Computed values

| Compound | Symmetry | Case | Theory | Result | measured |
|---|---|---|---|---|---|
| Mg3HgS4 | P-43m, #215 | - | r2SCAN | average energy of the polar longitudinal-optic modes 35 meV | - |
| AgSn2Se4 | I-4, #82 | - | r2SCAN+rVV10 | light transmittance τ_v of a 10 nm layer 49 %; energy width ΔE of the hyperbolic window 0.52 eV; mean imaginary part of the interband dielectric function from 800 to 2500 nm 1.5 | - |
| Sn2Sb2O7 | C2/m, #12 | - | SevenNet-0 (machine-learned potential) | formation energy -1.3 eV/atom | - |
| BeCd2Zn5S8 | R3m, #160 | - | r2SCAN0+SOC | calculated energy gap 3.7 eV | - |
| SrIn4Sn | P6/mmm, #191 | Mössbauer signal from 119Sn nuclei | r2SCAN | chemical isomer shift of tin relative to SnO2 or CaSnO3 2.83 mm/s; quadrupole splitting (QS) at the Sn site 0.94 mm/s; tin electric field gradient (V_zz) -11.3 ×10²¹ V/m²; EFG asymmetry parameter η at the Sn site 0.00 | - |
| Co3O4 | Fd-3m, #227 | - | r2SCAN+U | convex hull distance ΔE_hull 0.0 meV/atom; mass density 6.05 g cm⁻³ | density = 6.07 g/cm³ (288 to 298 K) |
| BaSiN2 | Cmce, #64 | interstitial H atom (H_i), at the allowed chemical potentials that minimize its formation energy | r2SCAN with HSE06 band edges | formation energy with the Fermi level at midgap 1.57 eV | - |
| Sc3Fe | Cmcm, #63 | - | r2SCAN | shear modulus of elasticity 35.4 GPa; Young's modulus of elasticity 89.0 GPa; Poisson ratio (ν) 0.26; mass density 3.81 g cm⁻³; B 60.8 GPa; universal anisotropy 0.28 | - |
| CuAlBr4 | P-42c | - | r2SCAN and r2SCAN+rVV10 | ordinary refractive index 1.857; n_c 1.903 | - |
| BeAl2O4 | Fd-3m, #227 | - | HSE06 | calculated direct gap E_g^dir 8.64 eV | BeAl2O4 (Pnma): band gap = 9.0 eV (single crystal, 300 K, estimate from VUV reflection and luminescence excitation spectra) |
| In2Ga2NSb3 | Pmm2, #25 | - | PBEsol | formation energy 0.1 eV/atom | - |
| BeGeAs2 | I-42d, #122 | Ge on the As site (Ge_As) | r2SCAN with HSE06 band edges | emission linewidth at 300 K for electron capture by the 0 charge state 0.24 eV | - |
| NiBF6 | P-1 | - | r2SCAN+U | mass density 3.03 g cm⁻³; E_hull (compound itself excluded from the hull) 30 meV/atom | - |
| BiScSe2 | R-3m | - | r2SCAN+rVV10 | number of 6s electrons per bismuth atom in filled states 2.0; occupied Bi 6s band center relative to the Fermi level -10.81 eV; number of 6p electrons per bismuth atom in filled states 2.7; occupied Bi 6p band center relative to the Fermi level -2.66 eV; number of 3d electrons per scandium atom in filled states 1.7; number of 4p electrons per selenium atom in filled states 4.7 | - |
| Ca2InSi2 | Cmmm, #65 | - | r2SCAN | lightness (L*) 73; a* 7; b* -2; chroma (C*_ab) 8 | - |
| MgCdTe2 | Amm2, #38 | uniaxial strain ε = +3% along [010] | PET-OMAD-S (machine-learned potential) | volume 34 Å3/atom | - |